[r2SCAN+rVV10] Sr2C7P (space group #2): E_form = -0.39 eV/atom
[r²SCAN] NaLi2Cd3P3 (space group #119): magnetic moment per atom = 0.00 Bohr magnetons per atom
[r²SCAN] Ca(ClO2)2 (space group #68): theoretical density = 2.83 g/cm3, decomposition energy (negative if stable) = 262 meV per atom, cohesive energy Ec = 3.22 eV/atom [experiment: Ca(ClO2)2 (phase not stated): density 2.65 g/cm³ (293 K)]
[a calculation of effective masses (r2SCAN on HSE06's structure, without spin-orbit coupling)] ZnInPS (space group #31): avg. mh* = 0.42 m_e, electron density-of-states effective mass = 0.14 m_e, lightest principal electron mass = 0.14 m_e, electron effective mass in the heaviest direction = 0.15 m_e, energy of the next band above the CBM at the same k-point, relative to the CBM = 0.94 eV, hole density-of-states effective mass = 1.08 m_e
[r2SCAN+rVV10] KNaBi2 (space group P4/mmm): magnetic moment per atom = 0.00 Bohr magnetons per atom
[r²SCAN] RuSn2 (space group #140), at 15 GPa: length of lattice vector a = 6.203 angstrom, length of lattice vector c = 5.594 angstrom, theoretical density = 10.44 g/cm3, average distance from each atom to its closest neighbor = 2.715 angstrom, shortest Ru–X distance (X in the first shell) = 2.715 angstrom, d_max from Ru to its first coordination shell = 2.797 angstrom [experiment: RuSn2 (I4/mcm) at ambient pressure: a = 6.389, c = 5.693 Å (diffraction)]
[r2SCANh] alpha-FeF3: calculated smallest direct band-gap energy Eg,dir = 4.65 eV, theoretical density = 3.67 g/cm3 [experiment: density 3.52 g/cm³ (293 K)]
[GGA-PBE] BaSiF6 (space group #166): cell volume per atom = 13.7 Å^3/atom [experiment: volume 13.08 Å³/atom (diffraction)]
[GGA-PBE] CuS (space group #205): cell volume per atom = 16.2 Å^3/atom [experiment: CuS (P63/mmc): volume 16.82 Å³/atom (55 K, diffraction)]
[LAK] LiZn4P3 (space group #160): magnetic moment per atom = 0.00 Bohr magnetons per atom
[r²SCAN] cotunnite-type SrH2 (space group #62): high-frequency dielectric constant ε∞ (r2SCAN) = 3.80
[HSE] SrCaSbH (space group #63): E_form = -1.03 eV/atom
[MACE-MPA-0 (machine-learned potential)] Pt7Rh (space group #123): lowest q = 0 optical phonon frequency ν_opt (minus sign if imaginary) = 34.39 cm⁻¹
[r²SCAN] Zr3Ta5V16 (space group #156): calculated band gap Eg = 0.00 eV
[r²SCAN] NaPF6 (space group #146): theoretical density = 2.81 g/cm3, decomposition energy (negative if stable) = -124 meV per atom, cohesive energy Ec = 4.17 eV/atom [experiment: NaPF6 (cubic, Fm-3m): density 2.505 g/cm³]
[r²SCAN] KCuGaF6 (space group #113): E_form = -2.60 eV/atom